Calculated properties

SrVRh2 (space group P4/mmm) by r2SCAN → bandwidth of spin-wave excitations 124 meV
Nd5Ni6In11 (space group Cmmm) by r2SCAN → density of states at the Fermi level 0.36 per eV per atom
SiSe (silicon monoselenide) (space group Imma) by r2SCAN+rVV10 (remark: elastically unstable) → elastic stiffness C11 144 GPa, elastic stiffness C12 0.2 GPa, elastic stiffness C13 14.7 GPa, elastic stiffness C22 95.2 GPa, elastic stiffness C23 2.2 GPa, elastic stiffness C33 27.0 GPa
Mn2Pd3 (space group I4/mmm) by r2SCAN → B0 147 GPa
Nd2MgGe2 (space group P4/mbm) by r2SCAN → elastic stiffness C11 112 GPa, elastic stiffness C12 42.4 GPa, elastic stiffness C13 50.6 GPa, elastic stiffness C33 128 GPa, elastic stiffness C44 73.7 GPa, elastic stiffness C66 62.0 GPa
MgCd4O5 (space group I-4) by r2SCAN → maximum polar-mode LO frequency ωLO 554 cm^-1
CsInO2 (space group R-3m) by TM → average volume per atom 17.0 Å³ per atom
B4C (tetraboron carbide) (space group Cm) by diffusion Monte Carlo on cohesion (with LDA's fixed nodes, against r2SCAN) → DMC correction to the cohesive energy -0.12 eV per atom
TaRuRhGa (space group I-4m2) by r2SCAN → C_abs/V of a small sphere in water (400–700 nm) 6.7 μm²/μm³, C_abs/V of a small sphere in water (700–1350 nm) 4.5 μm²/μm³
MnCoN2 (space group P-4m2), 2 + 2 superlattice by SevenNet-0 (machine-learned potential) → average volume per atom 9.7 Å³ per atom
Sc2WN4 (space group Fddd) by r2SCAN+D3(BJ) → E_form -1.38 eV per atom
YAu4Sn (space group P6/mmm), 119Sn Mössbauer spectrum by r2SCAN → Sn IS vs. CaSnO3 or SnO2 2.46 mm/s, quadrupole splitting ΔEQ of Sn 1.79 mm/s, principal component of the electric field gradient at the tin site -21.5 ×10²¹ V/m², EFG asymmetry parameter η at the Sn site 0.00
Mg2Zn3S4Se (space group R3m) by TASK → hole effective mass mh* harmonically averaged over directions 0.500 m₀
ScZnAlSn (space group Pmmm) by r2SCAN → 450 nm reflectance 64 %, 550 nm reflectance 64 %, 633 nm reflectance 62 %, 650 nm reflectance 61 %
In4TeS3 (space group C2/m), Cm order with 0% unlike pairs by PBEsol+D3(BJ) (remark: doubtful: it includes the strain energy of another functional's geometry) → energy relative to the ordered Pm structure -3.097 meV per atom
La4RuPd (space group C2/c) by r2SCAN → average volume per atom 31.6 Å³ per atom
C12H11Cl3N3Ru (space group P-1) by r2SCAN+rVV10 → magnetisation μ0M 0.034 T
SrPtGe3 (space group I4mm), (100) face, 9.0 Å film by r2SCAN+rVV10 (remark: doubtful: it includes the strain energy of another functional's geometry) → surface energy 0.96 J/m2
I-42d ZnSnP2(101) on I-42d ZnSnAs2(101), fit 3 by r2SCAN+rVV10 (remark: not checked against measurements) → barrier height for holes going from ZnSnP2 to ZnSnAs2 -0.40 eV, barrier height for electrons going from ZnSnAs2 to ZnSnP2 0.62 eV
Ni2GeTe (space group Pmmn) by r2SCAN → CIE L* 80, CIELAB a* 0.00, CIELAB b* 18, CIELAB chroma C* 18
cubic barium metastannate (space group Pm-3m), fluorine atom occupying an oxygen lattice site by HSE06 (remark: further charges may be stable) → (+/0) CTL above the VBM 2.51 eV, (+/0) CTL below the CBM 0.00 eV
NaHCl2 (space group Pnnm), +3% uniaxial strain along [010] by TASK → calculated minimum direct energy gap 8.949 eV
PuPt2 (space group Fd-3m) by rMS-RPBEl → average volume per atom 18.3 Å³ per atom; vs measured: volume 18.53 Å³/atom (diffraction)
Hf5MoN6 (space group C2/m) by r2SCAN → B0 284 GPa